Calculated properties

DFT-PBEsol predicts that a neutral Ag-on-Cu antisite (site 2 of 3) in AgCu3Zn4 (P4/mmm) (32-atom cell, from the pure elements) has a formation enthalpy of 0.1 eV.
r2SCAN with HSE06 band edges predicts that substitutional carbon on the nitrogen site in β-germanium(IV) nitride (6h site at (0.33, 0.3, 0.25)) has a (-/0) defect level above the top of the valence band of 1.89 eV and a (-/0) defect level below the bottom of the conduction band of 1.81 eV.
DFT-HSE06 predicts that tetragonal Zr<sub>2</sub>Ni<sub>2</sub>SnSb (No. 122) has a computed E<sub>g</sub> of 0.0 eV.
DFT-r2SCAN gives orthorhombic Sc<sub>6</sub>RhZn<sub>5</sub> (No. 65) a Sc 3d projected DOS at the Fermi level (states/eV per Sc atom) of 0.81, a Rh 4d projected DOS at the Fermi level (states/eV per Rh atom) of 0.15 and a Zn 3d projected DOS at the Fermi level (states/eV per Zn atom) of 0.015.
When undoped ZnTiO3 (R-3) is measured, the band gap is 3.06 eV. MS1 predicts that Hf substituting for Zn in ilmenite-type ZnTiO3 (R-3) (12.5% Hf) has a computed widest gap in the density of states around E<sub>F</sub> of 3.068 eV and a computed E<sub>gap</sub> (HOMO-LUMO) of 0.114 eV.
DFT-r2SCAN gives tetragonal SrPt<sub>2</sub>Al<sub>2</sub> (No. 129) an average Bader charge of Sr of 1.42 e, an average Bader charge of Pt of -2.52 e and an average Bader charge of Al of 1.81 e.
DFT-r2SCAN gives TiMnIrSn (F-43m) a maximum phonon frequency of 252 1/cm, a first moment of the normalized phonon density of states of 153 1/cm, a Debye characteristic temperature from the first moment of the phonon spectrum of 293 K, a maximum phonon gap width Δω<sub>max</sub> of 0 1/cm, a zero-point energy (ZPE) of 28.4 meV per atom and a heat capacity per unit mass at constant volume and 298 K of 0.229 kJ/(kg K).
r2SCAN+rVV10 gives monoclinic BiRe<sub>2</sub>O<sub>6</sub> (No. 15) an elastic shear modulus of 96 GPa and a Young modulus of 242 GPa.
r2SCAN+rVV10 predicts that tetragonal TiTaSe (No. 129) has a L* value of 71, an a* coordinate in CIELAB color space of -1, a b* of 0.00 and a chroma C* of 1.
DFT-HSE06 gives NbV2Al3 (C2/m) a volume per atom of 15 A^3/atom.
DFT-PBEsol predicts that monoclinic PdPt<sub>3</sub>Se<sub>4</sub> (No. 12) has a volume per atom of 19 A^3/atom.
DFT-r2SCAN predicts that monoclinic Y<sub>3</sub>ScMg (No. 12) has a bulk modulus B<sub>0</sub> of 43 GPa.
Experiment gives CsTe2O6 (R-3m) a band gap of 1.36 eV (powder, diffuse reflectance). DFT-r2SCAN gives rhombohedral CsTe<sub>2</sub>O<sub>6</sub> (No. 166) a computed direct gap E<sub>g</sub>^dir of 1.02 eV.
DFT-HSE06 predicts that rhombohedral Be<sub>5</sub>STe<sub>4</sub> (No. 160) (ε<sub>biax</sub> = -1% in the (10-10) plane) has a computed E<sub>g</sub> of 2.3 eV.
r2SCAN+rVV10 gives Na2CdPuSe4 (P2/m) an E_above_hull of 27 meV per atom, a cohesive energy E<sub>c</sub> of 3.57 eV atom⁻¹, a mass per unit volume of 6.03 g/cm^3 and a DFT+SOC formation energy of -1.313 eV atom⁻¹.
As measured, AlAsO4 (P3121) has a formation enthalpy of -1431.1 kJ/mol (298.15 K). PBEsol+D3(BJ) predicts that monoclinic aluminium arsenate (No. 4) (remark: doubtful: it includes the strain energy of another functional's geometry) has a formation enthalpy of -2.0 eV atom⁻¹.
r2SCAN+rVV10 gives cubic AgSc<sub>5</sub>Se<sub>8</sub> (No. 216) a C11 of 81.8 GPa, a C12 of 59.1 GPa and a C44 of 23.7 GPa.
r2SCAN+rVV10 gives RbCuIrCl6 (C2) an E_above_hull of 46 meV per atom, a cohesive energy E<sub>c</sub> of 3.37 eV atom⁻¹, a mass per unit volume of 3.80 g/cm^3 and a DFT+SOC formation energy of -1.108 eV atom⁻¹.
HSE06+SOC gives positive charge carriers (holes) in monoclinic Zn<sub>2</sub>GaAsO<sub>6</sub> (No. 15) a maximum PF/τ at 300 K of 27 ×10¹⁰ W/(m K² s), a maximum PF/τ at 600 K of 34 ×10¹⁰ W/(m K² s) and a maximum PF/τ at 900 K of 36 ×10¹⁰ W/(m K² s).
DFT-r2SCAN predicts that hexagonal Sc<sub>3</sub>AgAl<sub>3</sub>Sn<sub>2</sub> (No. 189) has a computed E<sub>g</sub> of 0.0 eV.
r2SCAN+rVV10 predicts that rhombohedral AlSnSe (No. 166) has a L* value of 61, an a* coordinate in CIELAB color space of -1, a b* of -3 and a chroma C* of 4.
DFT-HSE06 predicts that monoclinic Mn<sub>3</sub>Sb(PO<sub>4</sub>)<sub>4</sub> (No. 8) has a computed E<sub>g</sub> of 0.6 eV.
DFT-PBEsol gives a (0001) slab of hexagonal TiTa<sub>2</sub>W<sub>2</sub>B<sub>4</sub>C<sub>3</sub> (No. 187) a surface energy σ of 4.5 J/m2.
rev-vdW-DF2 gives tetragonal titanium monotelluride (No. 109) (lattice parameters set to HfTe values) a lowest zone-center optical phonon frequency (negative if imaginary) of 96.49 1/cm.
PET-OMAD-S (machine-learned potential) predicts that CdPb3Se2STe (Cm) has a formation enthalpy of -0.4 eV atom⁻¹.
DFT-r2SCAN gives triclinic FeSi<sub>4</sub>P<sub>4</sub> (No. 1) an average LO phonon energy of 49 meV.
DFT-r2SCAN gives tetragonal Sr<sub>4</sub>AgAu (No. 123) a magnetization of 0.007 T.
DFT-HSE06 predicts that orthorhombic RbLiTiO<sub>3</sub> (No. 63) has a computed E<sub>g</sub> of 5.1 eV.
r2SCAN+U gives manganese metasilicate clinopyroxene (calculated at 600 K) an ω at 50% κ<sub>ph</sub> accumulation of 66 1/cm and an ω at 90% κ<sub>ph</sub> accumulation of 493 1/cm.
DFT-r2SCAN predicts that rhombohedral Sc<sub>2</sub>Pt<sub>2</sub>Zn<sub>15</sub> (No. 166) has a closest Zn–Zn contact distance of 2.50 Å, a shortest Pt–Zn distance of 2.62 Å and a shortest Sc–Pt distance of 2.80 Å.
DFT-r2SCAN gives monoclinic NaLaScSbO<sub>6</sub> (No. 7) an average Bader charge of Na of 0.89 e, an average Bader charge of La of 2.16 e, an average Bader charge of Sc of 2.11 e, an average Bader charge of Sb of 3.07 e and an average Bader charge of O of -1.37 e.
SCAN gives cubic NiAu<sub>7</sub> (No. 225) (remark: doubtful: it includes the strain energy of another functional's geometry) a formation enthalpy of 0.1 eV atom⁻¹.